Simulation summary

According to r²SCAN, tetragonal YMg2Si2 (I4/mmm) has a resistivity × MFP, worst axis of 19.9 ×10⁻¹⁶ Ω m².
According to r²SCAN, monoclinic SrV2O6 (C2/m) has a cell volume per atom of 15.4 Å3/atom. When SrV2O6 (Pnma) is measured, the volume is 12.49 Å³/atom (diffraction).
At the r²SCANh level, PdSe (P42/mbc) (on the r2SCAN structure) shows a theoretical band gap Eg of 0.82 eV. Experimentally, PdSe (P42/m) has a band gap of 0.2 eV (thermal gap).
According to r²SCAN, orthorhombic LaMgSi3 (Cmcm) has an interband part of Im ε(ω) at a photon energy of 3 eV of 16 and an interband part of Im ε(ω) at a photon energy of 5 eV of 8.5.
At the r²SCAN level, monoclinic Gd2CoSi2 (C2/m) shows a cell volume per atom of 19.3 Å3/atom. As measured, it has a volume of 19.35 Å³/atom (diffraction).
At the r²SCAN+rVV10 level, C9H5NO3 (Pbcn) shows an electric field gradient Vzz at N of -1.83 ×10²¹ V/m², a nitrogen electric field gradient (EFG) asymmetry parameter of 0.43, a size of the N NMR quadrupolar coupling CQ of 0.903 MHz and a highest N NQR frequency of 0.774 MHz.
At the r²SCAN+rVV10 level, the MgCu2(100)/MnF2(100) interface shows a minimum distance across the interface d_min of 1.87 Å and an interfacial dipole shift of -1.38 eV.
At the r²SCAN level, monoclinic Ba2ReH7 (Cm) (under biaxial strain of -0.8% in the (001) plane) shows a softest optical mode frequency at q = 0 (negative if unstable) of 62.48 cm⁻¹, an average high-frequency dielectric constant of 4.184 and a zero-frequency electronic refractive index (directional average) of 2.045.
According to r²SCAN, tetragonal Zr5Co4Ru (P4/mmm) has an optical reflectivity R at 450 nm of 50 %, an optical reflectivity R at 550 nm of 47 %, an optical reflectivity R at 633 nm of 46 % and an optical reflectivity R at 650 nm of 47 %.
At the r²SCAN level, FeCuSn4 (I4/mcm) shows a total DOS at the Fermi energy calculated with SOC of 0.30 per eV per atom.
According to r²SCAN with HSE06 band edges, an Al_Mg center in monoclinic Cu2MgSiSeS3 (Cm) (defect formation energy minimized over growth conditions) has an E_form (EF at midgap) of 1.28 eV.
According to PBE, zincochromite (ZnCr2O4) has an E_f of -1.87 eV/atom. In experiments on ZnCr2O4 (Fd-3m), the formation enthalpy is -1539 kJ/mol (third-law analysis of published high-temperature equilibria).
At the r²SCAN+rVV10 level, trigonal GaSiS3 (P-31m) shows a number of electrons in occupied 4s states per Ga atom of 1.0, an occupied Ga 4s band center relative to the valence band maximum of -6.95 eV, a number of electrons in occupied 4p states per Ga atom of 1.7, a number of electrons in occupied 3p states per Si atom of 2.4, a number of electrons in occupied 3p states per S atom of 4.5 and an occupied S 3p band center relative to the valence band maximum of -2.88 eV.
At the r²SCAN+U level, Y2MgMnO6 (P21/c) shows a mean combined spin moment of each Mn atom and the polarization it induces of 3 Bohr magnetons.
At the r²SCAN with HSE06 band edges level, Si on Al's site in ZnAl2GeN4 (I-42m) (in equilibrium with the phases into which the crystal would decompose) shows a formation energy E_f of the defect with charge +1 for a Fermi level at the top of the valence band of -1.83 eV and a formation energy E_f of the defect with charge 0 for a Fermi level at the top of the valence band of 2.35 eV.
At the r²SCAN+rVV10 level, C11H14BrKN4O2Pt (C2/m) shows a cell volume per atom of 10.6 Å3/atom.
At the r²SCAN+rVV10 shifted to the HSE06 gap level, monoclinic Sr3In2P4 (C2/c) shows a n∞ of 2.88, an optical permittivity ε_opt of 8.27, a real refractive index (589 nm) of 3.35, a Δn(λ → ∞) of 0.182, a refractive-index anisotropy at 589 nm of 0.301 and an energy at which direct absorption first reaches 1 per micrometre of 2.19 eV.
According to r²SCAN+rVV10 shifted to the HSE06 gap, trigonal Ca4O3(OH)2 (P-3m1) has a RI at 589 nm (polarization ⊥ c) of 1.77 and a refractive index along the c axis at 589 nm of 1.76.
At the Boltzmann equation in r²SCAN, with Al's mass set to 12 level, monoclinic CaAl2O4 (P21/m) (temperature: 300, mass of: Al, mass: 12.0) shows an average lattice thermal conductivity at 300 K (BTE, r2SCAN) with the atomic mass of one element changed of 17.49 W/m-K, a largest eigenvalue of κ_lat (r2SCAN, phonon BTE, T = 300 K, one element's mass altered) of 21.05 W/m-K, a smallest principal component of the lattice thermal conductivity tensor at 300 K from the Boltzmann transport equation with r²SCAN and a modified mass for one element of 13.09 W/m-K, a ratio of κph along the most conductive direction to that along the least conductive at 300 K with one element assigned a different mass (Boltzmann transport, r²SCAN meta-GGA) of 1.61, a κ_lat (avg., isotopically pure, 300 K, r2SCAN-BTE, mass of one element modified) of 17.70 W/m-K and an average phonon linewidth-to-frequency ratio at 300 K from the r2SCAN Boltzmann transport equation with the mass of one element modified of 1.06 %.
At the HSE06 level, KIrHCl6 (P1) shows a theoretical band gap Eg of 1.50 eV.
According to r²SCAN+rVV10, orthorhombic C4H6N2O (Fdd2) has a mean Bader atomic volume of carbon of 9.6 Å³, a mean Bader atomic volume of hydrogen of 5.2 Å³, a mean Bader atomic volume of oxygen of 17.5 Å³ and a mean Bader atomic volume of nitrogen of 13.3 Å³.
According to BEEF-vdW, monoclinic Ca3Ag2AsP3 (Cm) has an E_f of -0.66 eV/atom.
At the r²SCAN+rVV10 level, the PdSb2(100)/AgInO2(01-12) interface (remark: this method failed a lab check: work of separation) shows an ideal work of separation of 0.792 J m⁻².
According to r²SCAN + spin-orbit coupling, NaTl2InCl6 (I4/m) has a r2SCAN band gap with spin-orbit coupling of 3.87 eV.
At the r²SCAN level, Mg3ZnIn3 (Cmmm) shows an unscreened Drude plasma frequency ħω_p of 6.61 eV, a smallest principal Drude plasma energy ħω_p of 5.98 eV, a lowest-energy plasmon of 11.44 eV, a plasmonic figure of merit −ε′/ε″ at 633 nm of 1.5, a solar absorptance αs (opaque) of 16 % and a visible light transmission (VLT) through a 10 nm film of 21 %.
According to r²SCAN, cubic Mg3Sb (Pm-3m) has a mean Bader atomic volume of magnesium of 12.5 Å³ and a mean Bader atomic volume of antimony of 51.8 Å³.
According to r²SCAN+rVV10, the LaH2(111)/Ni3N(0001) interface has an ideal work of separation of 2.79 J m⁻², a minimum distance across the interface d_min of 1.59 Å and a contact potential Vc of -2.66 eV.
At the PET-MAD-S 1.6 (machine-learned potential) level, rhombohedral MgGe2 (R-3m) shows a bulk modulus K of 60 GPa.
At the r²SCAN level, tetragonal Ti2FeNiIr2Ga2 (P-4m2) shows a d ln M/d ln V of 3.49 and a B of 200 GPa.
At the r²SCAN level, orthorhombic CaAgIn (Imm2) shows an avg. Bader charge (Ca) of 1.40 e, an avg. Bader charge (Ag) of -0.83 e and an avg. Bader charge (In) of -0.56 e.
At the PBEsol level, monoclinic La2SbS (C2/m) shows a cell volume per atom of 29.4 Å3/atom.
At the LDA level, the (11-22) surface of Sc2WOs3 (P63/mmc) shows a specific surface energy of 2.83 J m⁻².